Calculated properties

Mg4NbPN6 [Cm, monoclinic] by PET-OMAD-S (machine-learned potential) -> volume 12.1 Å³/atom
SrCo2GeO6 [Ama2] by r2SCAN+U -> volume 12.2 Å³/atom
Bi2SbGaS6 [R3m, rhombohedral], at 1.5 GPa by r2SCAN+D3(BJ) -> volume 22.8 Å³/atom
Y4Sc3Rh2 [C2/m, monoclinic] by r²SCAN -> volume 25.7 Å³/atom
Sc2Co3Ni [P6_3/mmc, hexagonal] by r²SCAN -> volume 13.7 Å³/atom
Na3Bi2ScO6 [C2/m, monoclinic] by r²SCAN -> volume 13.9 Å³/atom
Ru3Co2Al5 [R-3m], at 6 GPa by OFR2 -> volume 12.1 Å³/atom
cobalt(IV) oxide (CoO2) [R-3m, rhombohedral] by r2SCAN+D3(BJ) -> volume 9.8 Å³/atom [experiment: CoO2 (Cm): volume 10.12 Å³/atom (diffraction)]